First-principles data

compound; space group; system; functional; remark; result; observed
ErPdGa; Pnma; -; r²SCAN; -; "hull distance 0.0 meV atom⁻¹; DOS at EF 0.52 per eV per atom; band value of the electronic specific heat coefficient 3.69 mJ/(mol K²); crystallographic density Dx 10 g cm⁻³"; -
Mo-W-Co compound MoW2Co; Ama2, orthorhombic; -; PBEsol+DMFT; -; Sommerfeld coefficient γ 17.224 mJ/(mol K²); -
barium calcium lanthanum telluride BaCa2LaTe4; P2/m, monoclinic; -; r2SCAN+rVV10; -; "hull distance 53 meV atom⁻¹; cohesive energy Ec 4.51 eV per atom; DOS at EF 0.32 per eV per atom; band value of the electronic specific heat coefficient 6.00 mJ/(mol K²); crystallographic density Dx 5.18 g cm⁻³; SOC-corrected formation energy -1.892 eV per atom"; -
WMo2Pt; P42/mmc; -; PBEsol+DMFT; -; Sommerfeld coefficient γ 9.944 mJ/(mol K²); -
Sc-Ga-Al compound Sc6GaAl3; P2_1/m, monoclinic; -; r²SCAN; -; "hull distance 47 meV atom⁻¹; cohesive energy Ec 4.20 eV per atom; DOS at EF 0.65 per eV per atom; band value of the electronic specific heat coefficient 15.2 mJ/(mol K²); crystallographic density Dx 3.45 g cm⁻³"; -
La-Bi compound LaBi2; Cmcm, orthorhombic; -; r2SCAN+rVV10; -; "hull distance 11 meV atom⁻¹; cohesive energy Ec 3.98 eV per atom; DOS at EF 0.43 per eV per atom; band value of the electronic specific heat coefficient 3.06 mJ/(mol K²); crystallographic density Dx 9.68 g cm⁻³; SOC-corrected formation energy -0.883 eV per atom"; -
manganese americium oxide Mn2Am2O7; Fd-3m, cubic; -; r2SCAN+U; -; "hull distance 46 meV atom⁻¹; DOS at EF 0.44 per eV per atom; band value of the electronic specific heat coefficient 11.4 mJ/(mol K²); crystallographic density Dx 9.06 g cm⁻³; SOC-corrected formation energy -2.658 eV per atom"; -
molybdenum oxide Mo2O3; R-3c, rhombohedral; -; r2SCAN+U, quasi-harmonic to first order, at constant pressure, with the electrons' part, if any; -; Cp(300 K) from r2SCAN+U 96.0 J/(mol K); -
Hf3Zr3RhSb2; P-62m; -; PBEsol+DMFT; -; Sommerfeld coefficient γ 15.345 mJ/(mol K²); -
Hf-Ti-Rh-Zn compound HfTiRh4Zn2; P4/mmm, tetragonal; -; r²SCAN; -; "hull distance 5 meV atom⁻¹; cohesive energy Ec 5.34 eV per atom; DOS at EF 0.14 per eV per atom; band value of the electronic specific heat coefficient 2.56 mJ/(mol K²); crystallographic density Dx 11.04 g cm⁻³; SOC-corrected formation energy -0.874 eV per atom"; -
cobalt aluminum boride CoAlB; P-62m, hexagonal; -; PET-MAD, harmonic, at constant volume, on a structure that the potential relaxed and DFT didn't; -; constant-volume heat capacity CV at 298 K (MLIP, harmonic approximation) 57.0 J/(mol K); -
elpasolite InKCs2F6; Fm-3m, cubic; -; r2SCAN, harmonic, at constant volume; -; harmonic heat capacity CV at 298 K (r2SCAN) 228 J/(mol K); -
Y3Sb2S; P-3m1; -; r2SCAN+rVV10; -; "hull distance 39 meV atom⁻¹; cohesive energy Ec 5.28 eV per atom; DOS at EF 0.27 per eV per atom; band value of the electronic specific heat coefficient 3.78 mJ/(mol K²); crystallographic density Dx 5.66 g cm⁻³; SOC-corrected formation energy -1.668 eV per atom"; -
InTi4GeN2; P-6m2, hexagonal; -; r²SCAN; -; "hull distance 39 meV atom⁻¹; cohesive energy Ec 5.58 eV per atom; DOS at EF 0.53 per eV per atom; band value of the electronic specific heat coefficient 10.08 mJ/(mol K²); crystallographic density Dx 6.24 g cm⁻³"; -
chromium tantalum niobium carbide Cr2TaNbC4; R-3m, rhombohedral; -; PBEsol+DMFT; -; Sommerfeld coefficient γ 57.464 mJ/(mol K²); -
K2As2P; Fmmm, orthorhombic; -; r2SCAN+rVV10, harmonic, at constant volume; -; harmonic heat capacity CV at 298 K (r2SCAN) 118.0 J/(mol K); -
Sc4SiTe3; I4/mmm, tetragonal; -; r²SCAN; -; "hull distance 55 meV atom⁻¹; cohesive energy Ec 4.64 eV per atom; DOS at EF 0.47 per eV per atom; band value of the electronic specific heat coefficient 8.88 mJ/(mol K²); crystallographic density Dx 5.02 g cm⁻³; SOC-corrected formation energy -1.179 eV per atom"; -
FeB-type HfSi; -; -; first-order quasi-harmonic phonons in HSE06 (with r2SCAN's k-mesh correction); -; "average linear thermal expansion coefficient at 300 K (HSE06) 7.3 10⁻⁶/K; mean linear thermal expansion coefficient from 300 to 1000 K calculated with HSE06 7.96 10⁻⁶/K; average Grüneisen parameter at 300 K (HSE06) 1.59; isochoric temperature derivative of pressure at 300 K from the HSE06 hybrid functional 3.42 MPa/K; Reuss bulk modulus BR at 300 K (HSE06) 154.1 GPa; constant-pressure heat capacity Cp at 300 K (HSE06) 44.8 J/(mol K)"; -
barium americium molybdenum oxide Ba2AmMoO6; C2/m, monoclinic; -; r2SCAN+U; -; "DOS at EF 0.03 per eV per atom; band value of the electronic specific heat coefficient 0.8 mJ/(mol K²); crystallographic density Dx 7.67 g cm⁻³; SOC-corrected formation energy -2.920 eV per atom"; -
Ca2Pt4InSi3; P-4m2; -; r²SCAN; -; "hull distance 52 meV atom⁻¹; cohesive energy Ec 5.26 eV per atom; DOS at EF 0.44 per eV per atom; band value of the electronic specific heat coefficient 10.4 mJ/(mol K²); crystallographic density Dx 9.53 g cm⁻³; SOC-corrected formation energy -0.914 eV per atom"; -
Nb-W-Pt compound NbWPt14; P4/mmm, tetragonal; -; r²SCAN; -; "hull distance 41 meV atom⁻¹; cohesive energy Ec 6.17 eV per atom; DOS at EF 0.78 per eV per atom; band value of the electronic specific heat coefficient 29.3 mJ/(mol K²); crystallographic density Dx 20.29 g cm⁻³; SOC-corrected formation energy -0.274 eV per atom"; -
La4CNCl2; P2/m, monoclinic; -; r²SCAN; -; "hull distance 0.0 meV atom⁻¹; cohesive energy Ec 5.41 eV per atom; DOS at EF 0.32 per eV per atom; band value of the electronic specific heat coefficient 6.08 mJ/(mol K²); crystallographic density Dx 5.94 g cm⁻³"; -
amorphous Ge35Sb26Se39 (at.%); -; -; r2SCAN+rVV10; a learned potential made the glass; "vibrational contribution to the entropy at 300 K 4.99 k_B per atom; zero point energy EZP 25.0 meV atom⁻¹"; -
Ti-Co-Cu compound TiCoCu; I4mm, tetragonal; at 2.5 GPa; PBEsol+DMFT; -; Sommerfeld coefficient γ 12.612 mJ/(mol K²); -
CuAu-ordered InCuS2; P-4m2, tetragonal; -; r²SCAN; -; "mean atomic volume Vat (T = 300 K) 21.44 Å³/atom; ρ(300 K) 4.70 g cm⁻³; bulk modulus without zero-point or thermal effects 74 GPa; bulk modulus at 0 K 72 GPa; bulk modulus at 300 K 71 GPa; Cp at 300 K 92.4 J/(mol K)"; "InCuS2 (I-42d): bulk modulus 75 GPa; InCuS2 (chalcopyrite, I-42d): density 4.75 g/cm³; InCuS2 (I-42d): volume 21.22 Å³/atom (diffraction)"
strontium rhodium silicide SrRhSi6; P4/mmm, tetragonal; -; PBEsol+DMFT; -; Sommerfeld coefficient γ 3.192 mJ/(mol K²); -
Ti-Ni-Al compound TiNi6Al; P4/mmm, tetragonal; -; r²SCAN; -; "hull distance 0.0 meV atom⁻¹; cohesive energy Ec 4.98 eV per atom; DOS at EF 0.57 per eV per atom; band value of the electronic specific heat coefficient 10.80 mJ/(mol K²); crystallographic density Dx 7.95 g cm⁻³"; -
Mg-Ni-In compound Mg2NiIn2; Ibam, orthorhombic; -; r²SCAN; -; "hull distance 53 meV atom⁻¹; cohesive energy Ec 2.71 eV per atom; DOS at EF 0.49 per eV per atom; band value of the electronic specific heat coefficient 5.75 mJ/(mol K²); crystallographic density Dx 5.52 g cm⁻³"; -
chromium niobium tungsten nitride Cr2NbWN4; P3m1, trigonal; +0.8% (0001) biaxial strain; PBEsol+DMFT; -; Sommerfeld coefficient γ 9.928 mJ/(mol K²); -
titanium carbide Ti2C; P-3m1, trigonal; -; PBEsol+DMFT; -; Sommerfeld coefficient γ 4.995 mJ/(mol K²); -
bismuth copper indium oxide Bi2CuInO6; C2/m, monoclinic; -; PET-MAD, harmonic, at constant volume, on a structure that the potential relaxed and DFT didn't; -; constant-volume heat capacity CV at 298 K (MLIP, harmonic approximation) 211 J/(mol K); -
La6RhGe2; P-62m; -; r²SCAN; -; "hull distance 55 meV atom⁻¹; cohesive energy Ec 4.76 eV per atom; DOS at EF 1.11 per eV per atom; band value of the electronic specific heat coefficient 23.58 mJ/(mol K²); crystallographic density Dx 6.95 g cm⁻³"; -